First-principles data

| compound | symmetry | system | theory | remark | result | observed |
|---|---|---|---|---|---|---|
| rhombohedral AuVS₂ | R-3m | - | DFT-r2SCAN | - | lowest q = 0 optical phonon frequency ν_opt (minus sign if imaginary) 89.24 1/cm | - |
| tetragonal CuAl₂Se₄ | I-42m | - | OFR2 | - | density of states within about 0.2 eV of the Fermi energy 0.602 states/eV per atom | - |
| amorphous Al₂₅Hf₁₂.₅O₆₂.₅ | - | Ir-on-Al substitution (Ir_{Al}), avg. over sites | DFT-HSE06 | this method missed its lab check; a learned potential made the glass | Et − EV, vertical transition +2 → +1 2.64 eV; vertical transition level (+2 → +1), depth below the conduction band minimum 3.09 eV; Et − EV, vertical transition +1 → +2 0.20 eV; vertical transition level (+1 → +2), depth below the conduction band minimum 5.53 eV; Et − EV, vertical transition +1 → 0 3.32 eV; vertical transition level (+1 → 0), depth below the conduction band minimum 2.41 eV | - |
| yavapaiite-type BaTi(PO₄)₂ | - | - | DFT-r2SCAN | - | highest LO frequency of the IR-active modes 1182 1/cm | - |
| orthorhombic La₃AlGe | Fmmm | - | DFT-r2SCAN | - | net magnetization 0.00 Bohr magnetons per atom | - |
| fcc terbium(III) hydride | - | - | DFT-r2SCAN | - | shear modulus of elasticity 33.3 GPa; modulus of elasticity in tension 90.0 GPa; Poisson's ratio ν 0.35; ρ 7.75 g/cm^3; modulus of hydrostatic compression 102 GPa; universal anisotropy index A^U 88 | TbH3 (P-3c1): bulk modulus = 81 GPa (compression without pressure medium); TbH3 (hexagonal, P-3c1): density = 6.81 g/cm³ |
| triclinic Fr₃CuF₆ | P-1 | - | DFT-r2SCAN | - | magnitude of the Cu spin magnetic moment with spin-orbit coupling 1.20 Bohr magnetons | - |
| orthorhombic CsNa₂Bi | Pmmn | - | MACE-MPA-0 (machine-learned potential) | - | lowest q = 0 optical phonon frequency ν_opt (minus sign if imaginary) 36.60 1/cm | - |
| Y3(SeO3)4F | P63 | - | r²SCAN with spin–orbit coupling | - | spin-orbit-induced spin splitting in the valence band 6 meV; conduction-band spin splitting 6 meV; spin-splitting parameter α of the conduction band 0.09 eV Å | - |
| orthorhombic Ba₂AuSe(010) | Pmmn | slab thickness = 13.1 Å | HSEsol | doubtful: it includes the strain energy of another functional's geometry | surface energy σ 0.36 J m-2 | - |
| InAl2GaSb3As | Pm | +1% biaxial strain in the (001) plane | SevenNet-l3i5 (machine-learned potential) | - | volume 30.4 Å³ per atom | - |
| orthorhombic Ba₄GaSbO₈ | Cmmm | - | r²SCAN shifted to the HSE06 gap | - | E_onset (direct absorption, α = 1/μm) 4.60 eV; calculated absorption threshold measured from the band-gap energy 0.26 eV; E_onset (direct absorption, α = 10/μm) 5.36 eV; coefficient of direct absorption for 589 nm light 0.00 per μm; η_max of an ideal 0.5 μm thick solar cell (direct transitions only) 0.0 % | - |
| monoclinic vanadium(IV) oxide (VO₂) | C2/c | - | r²SCAN+U | - | DOS effective mass md* of the conduction band 1.2 m0; NC (300 K) 3.1e+19 cm⁻³; energy separation to the next conduction band of the same spin 0.56 eV; absolute energy difference between the majority- and minority-spin conduction band edges 0.62 eV; effective mass of holes 3.0 m0; mdh* 2.9 m0 | - |
| cubic Cu₃AsS₄ | P-43m | - | r²SCAN with spin–orbit coupling | The undoped crystal's own electrons and holes change the coefficient by 10 μV/K or more up to 10²¹ per cm³ at 300 K, up to 10²¹ at 600 K and up to 10²¹ at 900 K, and the second set's often at heavier doping and lower temperature too. Those values hang on the overlap, and on giving electrons and holes the same relaxation time. r2SCAN can close a real gap. HSE06 gives these bands no gap | equilibrium electron-hole pair density of the undoped crystal at 300 K 1.1e+21 cm⁻³; equilibrium electron-hole pair density of the undoped crystal at 600 K 1.2e+21 cm⁻³; equilibrium electron-hole pair density of the undoped crystal at 900 K 1.3e+21 cm⁻³ | - |
| tetragonal Mn₂FeF₆ | P4₂/mnm | temperature: 300 K | r²SCAN+U | - | lattice thermal conductivity κL of an individual 100 nm crystallite along the a axis 4.3 W/mK; single-grain lattice thermal conductivity κl (b axis, 100 nm grain) 4.3 W/mK; c-axis lattice thermal conductivity of a single 100 nm grain 5.7 W/mK | - |
| rhombohedral In₃CrO₆ | R-3 | - | DFT-HSE06 | - | high-frequency dielectric constant 4.22; index of refraction 2.05; n_max − n_min 0.032; below-bandgap Fresnel reflectance 0.119; electronic polarizability 15.1 Å³ per formula unit | - |
| tetragonal Ca₂HfTiO₆ | P4/mbm | - | AK13 | doubtful | conduction-band effective mass 0.93 m0 | - |
| hexagonal GaTi₄N₃ | P6₃/mmc | - | DFT-r2SCAN | - | average phonon frequency of the Ga atoms 148 1/cm; average phonon frequency of the Ti atoms 286 1/cm; average phonon frequency of the N atoms 553 1/cm | - |
| CsPa(AsO4)2 | P-3m1 | - | DFT-r2SCAN | - | energy separation between the two highest valence bands 0.00 eV | - |
| monoclinic Y₂InSn | P2₁/m | - | DFT-r2SCAN | - | CIE L* 71; CIELAB a* 0.00; CIELAB b* (+ yellow, − blue) 0.00; CIELAB chroma 0.00 | - |
| CaBe2Al2N4 | P4/m | - | DFT-r2SCAN | - | formation energy -1.37 eV per atom | - |
| tetragonal TiCrRu₆ | P4/mmm | - | DFT-PBEsol | - | density of states within about 0.4 eV of the Fermi energy 1.092 states/eV per atom; isotropic shear modulus μ (Hill approximation) 146.0 GPa; E_VRH 375.1 GPa; C11 500.8 GPa; C12 138.4 GPa; C13 224.8 GPa | - |
| rhombohedral Co₂PdSn₄ | R-3m | - | DFT-HSE06 | - | volume 18.6 Å³ per atom | - |
| ScMgPd | I4mm | - | DFT-r2SCAN | - | calculated band gap 0.00 eV | - |
| Fe2CoPd | Cmmm | - | DFT-PBEsol | - | net magnetization 1.83 Bohr magnetons per atom | - |
| Mg2IrGe | P63/mmc | - | DFT-r2SCAN | - | worst-axis resistivity scaling figure of merit ρ0 × λ 107 ×10⁻¹⁶ Ω m² | - |
| monoclinic Cd₂Sn₃O₈ | C2/m | - | HISS | - | calculated band gap 4.06 eV | - |
| triclinic C₇H₃Br₂NO | P-1 | - | r²SCAN+rVV10 | - | Bader volume averaged over C sites 9.6 Å^3; Bader volume averaged over H sites 4.5 Å^3; Bader volume averaged over O sites 16.0 Å^3; Bader volume averaged over N sites 21.1 Å^3; Bader volume averaged over Br sites 34.7 Å^3 | - |
| ScTi2N3 | Immm | - | DFT-r2SCAN | - | avg. Bader charge (Sc) 1.79 e; avg. Bader charge (Ti) 1.87 e; avg. Bader charge (N) -1.84 e | - |
| SrNbO2 | R-3m | - | DFT-r2SCAN | - | density of states within about 0.4 eV of the Fermi energy 0.453 states/eV per atom; maximum zone-centre phonon frequency ω_max of the modelled cell 451.2 1/cm | - |
| orthorhombic NiRuIr | Ama2 | - | DFT-r2SCAN | - | worst-axis resistivity scaling figure of merit ρ0 × λ 10.3 ×10⁻¹⁶ Ω m² | - |
| In2Te3 | Imm2 | - | HSE06 with spin–orbit coupling | - | intrinsic Seebeck coefficient at 600 K with DOS scattering -714 uV/K; intrinsic Seebeck coefficient at 900 K with DOS scattering -474 uV/K | - |